DFT results

At the BEEF-vdW level, CCl3F3Ge (space group No. 12) (on the lattice of CCl3F3Si) (remark: doubtful) shows a harmonic average of the effective mass of holes over crystal directions of 3.234 m0.

According to PBEsol, yttrium fluoroselenide (space group No. 186) has a wavenumber of the lowest-lying optical phonon at the Brillouin zone centre (negative if imaginary) of 44.07 cm^-1, a mean clamped-ion dielectric constant of 5.283, a polarization-averaged long-wavelength refractive index of 2.299 and a linear birefringence (e-ray index minus o-ray index) of 0.078.

According to r2SCAN+U+rVV10, (NH4)2VOF4 (space group No. 33) has a conduction-band effective mass of 14.00 m0.

According to r2SCAN+U+rVV10, In2VCl5 (space group No. 44) has a distance to the convex hull of 168 meV/atom and a crystallographic density D_x of 3.21 g cm⁻³.

According to r²SCAN, TiZn3 on top of AlN (0001) has an interfacial energy per unit area (γ_int) of 1.66 J/m2.

According to r²SCAN, L12 ScIr3 has a Re(ε) at 633 nm of -9.7 and an imaginary part of the dielectric function at 633 nm of 31.

According to LAK, Zn3P2S8 (space group P-4n2) has a theoretical band gap of 3.06 eV. In experiments on it, the band gap is 3.12 eV (optical).

At the r2SCAN+U shifted to the HSE06 gap level, β-cobalt orthosilicate shows a direct optical absorption onset E_onset at 1 μm⁻¹ of 4.11 eV, a theoretical absorption onset energy minus bandgap of 0.27 eV, a direct optical absorption onset E_onset at 10 μm⁻¹ of 5.45 eV, a direct absorption coefficient at 589 nm of 0.00 per μm and an ideal PCE at 0.5 μm absorber thickness (direct transitions only) of 0.0 %.

According to r2SCAN + SOC, electron carriers in Ag5InF8 (space group No. 12) (remark: The undoped crystal's own electrons and holes change the coefficient by 10 μV/K or more up to 10¹⁸ per cm³ at 900 K, and the second set's often at heavier doping and lower temperature too. Those values hang on the gap, and on giving electrons and holes the same relaxation time. r2SCAN usually makes a gap too narrow. HSE06 gives these bands a gap of 2.23 eV) has a maximum power factor per unit relaxation time (PF/τ) at 300 K of 3.0 ×10¹⁰ W/(m K² s), a maximum power factor per unit relaxation time (PF/τ) at 600 K of 8.3 ×10¹⁰ W/(m K² s) and a maximum power factor per unit relaxation time (PF/τ) at 900 K of 15 ×10¹⁰ W/(m K² s).

At the dielectric-dependent PBE0 level, an amorphous Si0.5Y0.5O1.5N0.17 gate dielectric on 4H-SiC (remark: a learned potential made the glass) shows a theoretical band gap of the dielectric of 6.506 eV.

According to r²SCAN, ReP2O7 (space group No. 4) has a distance to the convex hull of 0.0 meV/atom, a cohesive energy of 5.50 eV/atom, a crystallographic density D_x of 4.48 g cm⁻³ and a formation energy E_f calculated with spin–orbit coupling (SOC) of -2.069 eV/atom.

At the r2SCAN+rVV10 shifted to the HSE06 gap level, C6H18Cl2N2O4 (space group P1) shows a static refractive index n(0) of 1.59, an ion-clamped dielectric constant of 2.53, a 589 nm refractive index of 1.61, a zero-frequency electronic birefringence Δn(0) of 0.043, a birefringence Δn at 589 nm of 0.046 and an Abbe number of 62.

According to HSE06, Mg6Zn2N (space group No. 225) has a theoretical band gap of 0.00 eV.

According to r²SCAN, La2TiN2S2 (space group No. 139) has a harmonic average of the effective mass of holes over crystal directions of 0.322 m0.

According to r²SCAN, orthorhombic ruthenium sesquisilicide has a per-atom electron population of the occupied Ru(4d) states of 7.5, a centre of gravity of the occupied Ru 4d states with respect to the top of the valence band of -3.14 eV, a per-atom electron population of the occupied Si(3p) states of 2.5 and a centre of gravity of the occupied Si 3p states with respect to the top of the valence band of -4.32 eV.

According to r2SCAN+rVV10, Si–B–Mg–Al–O glass (18.8 at.% Si, 8.3 at.% B, 6.8 at.% Mg, 3.8 at.% Al and 62.4 at.% O) (remark: a learned potential made the glass) has a mean Born effective charge of aluminum of 2.75 e, a mean Born effective charge of boron of 2.16 e, a mean Born effective charge of magnesium of 2.04 e, a mean Born effective charge of oxygen of -1.63 e and a mean Born effective charge of silicon of 3.16 e.

According to r²SCAN, CaPdPb (space group Pnma) has a width of the energy range where the principal components of Re ε differ in sign of 0.00 eV and a mean imaginary part of the interband dielectric function from 800 to 2500 nm of 33.

At the r²SCAN level, Sc4In3Ge (space group No. 25) shows a ρλ figure of merit along the worst transport axis of 26.0 ×10⁻¹⁶ Ω m².

At the r²SCAN level, cerium oxyselenide (space group No. 139) shows a formation enthalpy of -3.31 eV/atom.

At the r²SCAN level, Mg2TiGa (space group No. 123) shows an average QTAIM charge of Ga of -2.39 e.

At the r²SCAN level, Ca2CoMnSi2O10 (space group P-1) shows a net spin moment of 0.00 Bohr magnetons per atom.

According to r²SCAN, BaPdCdGa (space group No. 160) (+1% uniaxial strain along [0001]) has a wavenumber of the lowest-lying optical phonon at the Brillouin zone centre (negative if imaginary) of 61.26 cm^-1.

According to r²SCAN, Nb2ZnIn (space group No. 123) has a bare Drude plasma energy of 5.18 eV, a smallest eigenvalue of the unscreened plasma frequency tensor of 3.85 eV, a lowest plasmon energy of 15.92 eV, a solar absorptance of an opaque sample of 42 %, a daylight transmittance of a 10 nm film of 25 % and a width of the energy range where the principal components of Re ε differ in sign of 0.00 eV.

According to HISS, Ni3Co (space group No. 221) (on the lattice of Ni3Sn) (remark: doubtful: the run may have ended in a false, metastable or unconverged electronic or spin state) has a wavenumber of the lowest-lying optical phonon at the Brillouin zone centre (negative if imaginary) of 187.1 cm^-1.

At the r²SCAN level, Pd5AgAs2 (space group No. 71) shows a small-sphere absorption in water over the 400–700 nm range of 23 μm²/μm³ and a small-sphere absorption in water over the 700–1350 nm range of 5.1 μm²/μm³.

At the r2SCAN+rVV10 level, NaLiBrCl (space group No. 186) shows a distance to the convex hull of 56 meV/atom, a cohesive energy of 3.29 eV/atom and a crystallographic density D_x of 2.54 g cm⁻³.

At the r²SCAN level, HfAgGe (space group No. 139) (remark: metallic, and in good metals electrons carry most of the heat) shows a bulk/shear modulus ratio of 2.04, a compressional wave velocity of 4.40 km/s, a S-wave velocity V_S of 2.40 km/s, an average sound velocity of 2.68 km/s, a Debye characteristic temperature of 304 K and a minimum phonon thermal conductivity of 0.74 W/(m·K).

At the r²SCAN level, Sr2BiRhO6 (space group No. 12) shows a single-crystal elastic constant C46 of -8.9 GPa.

At the r²SCAN level, Hf2Au2In (space group No. 136) shows a N(E_F) of 0.37 per eV per atom.

At the r²SCAN level, CuPt2Se4 (space group No. 227) shows a principal EFG component V_zz at the Cu site of 0.00 ×10²¹ V/m², a principal EFG component V_zz at the Se site of -2.74 ×10²¹ V/m² and an EFG asymmetry parameter η at the Se site of 0.00.

According to r2SCAN+rVV10, Y8Si3Te4S (space group No. 166) has an imaginary part of the interband dielectric function at 0.5 eV of 3.3, an imaginary part of the interband dielectric function at 0.75 eV of 1.1, an imaginary part of the interband dielectric function at 1 eV of 2.6, an imaginary part of the interband dielectric function at 1.25 eV of 6.8, an imaginary part of the interband dielectric function at 1.5 eV of 9.1 and an imaginary part of the interband dielectric function at 2 eV of 9.9.

At the HSE06 level, CdZn2SeS2 (space group No. 9) shows a largest normal-mode wavenumber at the simulation cell's Brillouin-zone center of 311.9 cm^-1 and a CdZn2Se3–CdZn2S3 mixing energy (Cc endmembers as reference) of 4.525 meV/atom.